First-principles data

r²SCAN+rVV10 run on C6H3I3 in P212121 finished: E_form = 0.2 eV/atom
r2SCAN run on YPd2In7 in I4/mmm finished: E_form = -0.5 eV/atom
r²SCAN+rVV10 run on VIn2AsSe6 in P21/m finished: E_form = -0.5 eV/atom
HSE06 run on BaGaSiF in P4/nmm (remark: doubtful: it includes the strain energy of another functional's geometry) finished: E_form = -1.7 eV/atom
PET-OMAD-S (machine-learned potential) run on TiHf2S2Se4 in C2/m (remark: doubtful: it includes the strain energy of another functional's geometry) finished: E_form = -1.3 eV/atom
r2SCAN run on Pd2KCs3C4 in Cm finished: E_form = 0.0 eV/atom
PET-OMat-S (machine-learned potential) run on Zr2N in R-3m finished: E_form = -1.2 eV/atom
r2SCAN run on CdCa2Cs3F9 in P-3m1 finished: E_form = -3.4 eV/atom
r2SCAN run on BeLi4F6 in Cc finished: E_form = -3.2 eV/atom
r2SCAN run on Pd3CoY4 in Pmm2 finished: E_form = -0.7 eV/atom
PBEsol run on MoNiO3 in R-3 finished: E_form = -1.4 eV/atom
r²SCAN+U+rVV10 run on MnTl3Na3Cl8 in R-3m finished: E_form = -1.6 eV/atom
r2SCAN run on Sc2.5Y2.5Ge3 in P63/mcm, chemically disordered alloy finished: E_form = -0.9 eV/atom
r2SCAN run on BeFe2Si in I4/mmm finished: E_form = -0.2 eV/atom
r2SCAN run on Ba2As2O7 (barium pyroarsenate) in P-1 finished: E_form = -2.3 eV/atom
r²SCAN+U run on Y-211 (Y-211) finished: E_form = -3.1 eV/atom [measured: formation enthalpy = -2656 kJ/mol, or -3.059 eV/atom (orthorhombic Pnma, 298 K, dissolution calorimetry)]